Computed values

Q: What does MACE-MPA-0 (machine-learned potential) give for Ca3Mn2CoRu3Sb6 in F222?
A: The E_form is -0.31 eV per atom.

Task: estimate the EV93 result for AlIn4P2Sb3 in Cm.
Answer: harmonic mean of the directional hole effective masses 0.306 m0

Task: estimate the B1WC result for 1T-HfSe2 in P-3m1 (+4.5% [1-100] uniaxial strain).
Answer: theoretical band gap Eg 1.25 eV
When HfSe2 (P-3m1) is measured, the band gap is 1.13 eV (n-type).

Task: estimate the DFT (LDA) result for a neutral B vacancy (site 1 of 3) in BaYB12 in P4/mmm (28-atom cell).
Answer: average DOS within approximately ±0.4 eV of the Fermi level 0.182 states/eV per atom

Q: What does DFT (r2SCAN) give for intermetallic Ba2RuZn4 in I4/mmm?
A: The Ru–Zn nearest-neighbor distance is 2.36 angstrom and the Ba–Zn nearest-neighbor distance is 3.41 angstrom.

Q: What does r²SCAN+rVV10 give for CsNpCuPo3 in Cmcm (remark: Two compounds that might be among its lowest competing phases, Np5Po3 (structure by analogy, space group P6_3/mcm, with 16 atoms in its primitive cell) and Np2Po3 (structure by analogy, space group I-42d, with 40 atoms in its primitive cell), went uncalculated, so the energy above the hull may be too low)?
A: The distance to the convex hull is 48 meV atom⁻¹.

Task: estimate the r²SCAN+rVV10 result for cadmium oxide (100) [Fm-3m] covered by germanium dioxide (10-11) [P3_121].
Answer: d_min (film–substrate) 1.77 angstrom and interface dipole 1.35 eV

Task: estimate the DFT (r2SCAN) result for lanthanum aluminum tungsten oxide (LaAlWO6) in P312.
Answer: distance to the convex hull 41 meV atom⁻¹, energy of cohesion 6.69 eV per atom, crystallographic density Dx 6.43 g/cm^3 and energy of formation including the spin-orbit interaction -3.065 eV per atom

Task: estimate the DFT (r2SCAN) result for intermetallic IrPt2Al3 in P4/mmm.
Answer: ⟨V_Bader⟩(Ir) 23.7 Å^3, ⟨V_Bader⟩(Pt) 23.3 Å^3 and ⟨V_Bader⟩(Al) 4.8 Å^3

Q: What does DFT (r2SCAN) give for L21 MnCo2Si?
A: The E_form is -0.49 eV per atom.
Experiment gives MnCo2Si (Fm-3m) a formation enthalpy of -169 kJ/mol (at 298 K, by direct synthesis calorimetry).

Task: estimate the r²SCAN with HSE06 band edges result for Sb on Te's site in BaGeTeO6 in P-6c2 (in the growth that favours it most) (remark: further charges may be stable).
Answer: formation energy in the +1 charge state with the Fermi level at the valence band maximum 1.93 eV, formation energy in the 0 charge state with the Fermi level at the valence band maximum 1.66 eV and formation energy in the -1 charge state with the Fermi level at the valence band maximum 3.44 eV

Q: What does r²SCAN+U give for GeVF5 in C2/c?
A: The electron DOS effective mass is 13 m0, the effective density of states in the conduction band at 300 K is 1.2e+21 cm^-3, the energy difference from the first conduction band to the next with the same spin is 0.26 eV, the spin splitting between the conduction band edges is 1.24 eV, the hole effective mass is 4.3 m0 and the valence band DOS mass is 6.0 m0.

Q: What does DFT-PBEsol give for the (001) surface of MnFe4 in Fmmm (9.9 Å film)?
A: The net spin moment is 1.95 μB/atom.

Q: What does r²SCAN+rVV10 give for the (1 1 0) face of SnGeS3 in P2_1/c (Sn termination above S, from the bulk band edges)?
A: The VBM depth below vacuum is 5.21 eV.

Q: What does DFT (r2SCAN) give for barium zinc silicide (Ba2Zn6Si3) in P-62m?
A: The real part of the dielectric constant at a wavelength of 633 nm is 21 and the imaginary dielectric function ε2(633 nm) is 27.

Q: What does DFT (r2SCAN) give for Be15SiB2C6 in P-4m2?
A: The net spin moment is 0.00 μB/atom.